| compound | symmetry | system | method | remark | result | experiment |
|---|---|---|---|---|---|---|
| Li3N-type NNa3 | - | - | DFT (r2SCAN) | - | plasma frequency 0.47 eV; rms Fermi velocity 2.11 ×10⁵ m/s; resistivity times mean free path 715 ×10⁻¹⁶ Ω m² | - |
| tetragonal scandium nickel silicide (ScNi2Si3) | I4/mmm | - | DFT (PBEsol) | - | shear modulus 77 GPa; Young's modulus 197 GPa | - |
| cubic C2HfN4 | Pn-3m | - | hybrid DFT (HSE06) | - | calculated band gap 4.10 eV | - |
| rhombohedral Li8PbSn2 intermetallic | R-3m | - | DFT (r2SCAN) | - | resistivity times mean free path along worst axis 43.0 ×10⁻¹⁶ Ω m² | - |
| hexagonal AsBa2Pd2Sb | P-6m2 | - | r²SCAN+rVV10 | - | nearest neighbours (Pd–As) 2.58 Å; nearest neighbours (Pd–Sb) 2.58 Å; nearest neighbours (Ba–Pd) 3.42 Å | - |
| monoclinic Y3NiRh intermetallic | P2_1/m | - | DFT (r2SCAN) | - | width of hyperbolic range 0.00 eV; mean interband ε2 from 800 to 2500 nm 35 | - |
| tetragonal Yb2IrIn8 intermetallic | P4/mmm | - | DFT (r2SCAN) | - | resistivity times mean free path along worst axis 29.7 ×10⁻¹⁶ Ω m² | - |
| hexagonal erbium nickel arsenide (Er2NiAs2) | P6_3/mmc | - | DFT (r2SCAN) | - | states at the Fermi level 0.22 per eV per atom | - |
| tetragonal Ba2Pd4AgGa3 intermetallic | P-4m2 | - | DFT (r2SCAN) | - | elastic constant (C11) 101 GPa; elastic constant (C12) 54.8 GPa; elastic constant (C13) 69.6 GPa; elastic constant (C33) 105 GPa; elastic constant (C44) 22.2 GPa; elastic constant (C66) 9.7 GPa | - |
| Sr2CuO4 | I4/mmm | - | DFT (r2SCAN) | - | resistivity at 300 K 32.0 μΩ cm | - |
| tetragonal neodymium vanadium oxide (NdVO4) | I4_1/amd | - | r²SCAN shifted to the HSE06 gap | - | refractive index at 589 nm (across c) 1.99; refractive index at 589 nm (along c) 2.17 | - |
| tetragonal MgMoO6Sr2 | - | Li_Mg center, growth conditions giving the lowest defect formation energy | r²SCAN with HSE06 band edges | further charges may be stable | formation energy with Fermi level at valence band top (charge -1) 2.02 eV | - |
| half-Heusler LiMgN | - | - | GW (G₀W₀@PBE) | - | calculated band gap 3.59 eV | LiMgN (alloy, Fm-3m): band gap = 3.2 eV (photoacoustic spectroscopy) |
| monoclinic CrFeO8P2 | P2_1/m | - | hybrid DFT (HSE06) | - | calculated least direct gap 3.44 eV | - |
| Y4In2CN | P-3m1 | - | DFT (r2SCAN) | - | permittivity at 633 nm (ε1) 1.7; permittivity at 633 nm (ε2) 10 | - |
| hexagonal C2GeNNb4 | P-6m2 | - | DFT (r2SCAN) | - | resistivity times mean free path along worst axis 18.3 ×10⁻¹⁶ Ω m² | - |